formula & symmetry & system & method & remark & result \\
\hline
L12 Fe3Pt & - & (110) facet, outermost layer 2 Fe, subsurface FePt & r2SCAN & - & work function 4.0 eV \\
Sn4ZnTe5 & I4 & - & HSE06 & - & calculated energy gap 0.0 eV \\
C10H8N14O10 & #2 & - & r²SCAN+rVV10 & - & E_f -0.1 eV/atom \\
CaGdCuS3 & Cmcm & - & r2SCAN & - & mean net atomic charge of Ca from Bader analysis 1.55 e; mean net atomic charge of Gd from Bader analysis 1.89 e; mean net atomic charge of Cu from Bader analysis 0.38 e; mean net atomic charge of S from Bader analysis -1.27 e \\
monoclinic HfO2 & #14 & N-Sr pair (N_O–Sr_Hf) & HSE06 & - & metastable double donor level (+2/+1) above Ev 2.07 eV; metastable double donor level (+2/+1) below Ec 3.62 eV; metastable double acceptor level (-1/-2) above Ev 2.75 eV; metastable double acceptor level (-1/-2) below Ec 2.94 eV; metastable triple acceptor level (-2/-3) above Ev 2.58 eV; metastable triple acceptor level (-2/-3) below Ec 3.11 eV \\
columbite CoNb2O6 & - & at 300 kelvin & r²SCAN+U & - & lattice thermal conductivity along the a axis within a single 100 nm grain 3.3 W/mK; lattice thermal conductivity κL of an individual 100 nm crystallite along the b axis 3.6 W/mK; c-axis lattice thermal conductivity of a single 100 nm grain 5.2 W/mK \\
CdO & #225 & As-on-O substitution, As doping level: 6.25% & HSE06 & - & density of electronic states g(E) within roughly 0.4 eV on either side of the Fermi level 0.216 states/eV per atom \\
ordered Mg0.75Zn0.25O & #221 & ion: Mn2+, site: Zn & a hybrid's calculation of manganese's light (HSE06 ΔSCF on r²SCAN+U's structure, scaled to measurement) & - & photon energy of Mn(II) emission 1.623 eV \\
Zn3In2Se6 & #146 & In vacancy, Wyck. 3a, frac. coords. 0 0 0.5 & r²SCAN+rVV10 with HSE06 band edges & further charges may be stable & unpaired-spin count for q = +2 1; unpaired-spin count for q = +1 0.00; unpaired-spin count for q = 0 1; unpaired-spin count for q = -1 0.00; unpaired-spin count for q = -2 1; unpaired-spin count for q = -3 0.00 \\
MgHfAg4 & Cmmm & at 6 GPa & HSE06 & - & lowest optical phonon frequency at Γ (imaginary shown as negative) 32.03 cm⁻¹ \\
Rb3SmBi2Te6 & #12 & - & r²SCAN+rVV10 & - & electron effective mass me* along the a direction 0.34 m0; b-axis electron effective mass 0.35 m0; conduction-band effective mass normal to the (001) plane 5.7 m0 \\
Fm-3m TiN(100) on Fm-3m HfO2(110), fit 2 & - & - & r²SCAN+rVV10 & this method failed a lab check: work of separation & ideal work of separation 1.57 J/m² \\